Computed values

| Compound | Symmetry | Functional | Remark | Result | observed |
|---|---|---|---|---|---|
| Hf2ZrC3 | Cmcm | DFT (LDA) | - | calculated energy band gap 0.00 eV | - |
| NaCd(NO2)3 | R3 | DFT-r2SCAN | - | atomic volume 13.5 Å^3/atom | - |
| VSbO4 | Cc | DFT-r2SCAN | - | crystallographic density Dx 5.26 g cm⁻³; cohesive energy 5.14 eV per atom | VSbO4 (P42/mnm): density 5.98 g/cm³ |
| MgV2O4 | I41/a | r2SCAN+U | - | calculated min. direct gap 1.57 eV | - |
| HgTaS2 | P-6m2 | DFT-r2SCAN | - | crystallographic density Dx 8.27 g cm⁻³; formation energy with respect to competing phases 27 meV atom⁻¹; cohesive energy 4.48 eV per atom; Fermi-level density of states 0.58 per eV per atom | - |
| WC-type HfS | - | DFT-r2SCAN | - | crystallographic density Dx 10.21 g cm⁻³; average nearest-neighbor distance ⟨dNN⟩ 2.605 Å; cell length a 3.393 Å; unit-cell parameter c 3.435 Å; Hf-site bond length averaged over the 6 nearest neighbours 2.605 Å | a = 3.375, c = 3.435 Å (hexagonal) |
| BeMgZnTe3 | P3m1 | DFT-PBE | - | lowest zone-centre optic mode frequency (negative when imaginary) 37.34 cm-1 | - |
| Si: the Si(001) surface with 1 B, 1 P, 1 Si and 1 H added, structure fe3f67 | - | DFT-r2SCAN | - | net change in energy since the start -0.39 eV | - |
| CrVO4 | I4_1md | a test of r2SCAN+U's magnetic order (no splitting calculated) | - | mean AM spin splitting at the HSE06 level 0.000 eV | - |
| BiNi5Te3 | Fm-3m | DFT-PBEsol | - | formation enthalpy -0.06 eV per atom | - |
| Mg2Zn4S3Te3 | Cm | DFT-r2SCAN | - | calculated maximum bandgap in the neighbourhood of the Fermi energy 1.236 eV; calculated energy of the lowest unoccupied state relative to the highest occupied state 1.236 eV | - |
| MgCuSn | P4/nmm | DFT-r2SCAN | - | photon-energy span of the optically clear window above the lowest-lying plasmon mode 0.00 eV; width of the photon-energy interval showing hyperbolic behaviour 0.00 eV; CIE 1976 a,b chroma 28; lightness L* 64; redness (a*) 2; yellowness (b*) -28 | - |
| ZrMo | Pm-3m | PET-OMat-S (machine-learned potential) | - | formation enthalpy 0.08 eV per atom | - |
| Al3NP2 | Imm2 | PET-OMat-S (machine-learned potential) | - | formation enthalpy -0.74 eV per atom | - |
| TiNbSi | P3m1 | DFT-r2SCAN | - | lowest zone-centre optic mode frequency (negative when imaginary) 195.8 cm-1 | - |
| BaSiO2Cl2 | P6_3/mmc | r2SCAN+rVV10 | - | crystallographic density Dx 3.02 g cm⁻³; formation energy with respect to competing phases 62 meV atom⁻¹; cohesive energy 5.54 eV per atom | - |
| AlSb | F-43m | PET-OMAD-S (machine-learned potential) | without LO-TO splitting | highest phonon wavenumber at q = 0 (without LO–TO splitting) 309 cm-1 | highest zone-centre phonon 319 cm⁻¹ (infrared reststrahlen reflectivity) |
| AgAu2I3 | Cmc2_1 | r2SCAN+rVV10 | - | K0 18 GPa | - |
| MgZrF6 | P312 | r2SCAN0 | - | calculated energy band gap 10.60 eV | - |
| CaGeAs | Cmcm | DFT-r2SCAN | - | magnetization M 0.00 μ_B/atom | - |
| BaCr2F6 | I4_122 | r2SCAN+U | - | crystallographic density Dx 4.24 g cm⁻³ | - |
| WMoF6 | Pmna | r2SCAN+U | - | atomic volume 15.6 Å^3/atom | - |
| BAl2AsSb2 | I-4m2 | PET-OMAD-S+D3(BJ) (machine-learned potential) | - | K0 72 GPa | - |
| −1%-strained surface terminated by H3CO–Si–CH2–Si(O)–NH2 dimers | - | DFT-PBE | - | combined strain and steric hindrance energy 1.33 eV per dimer | - |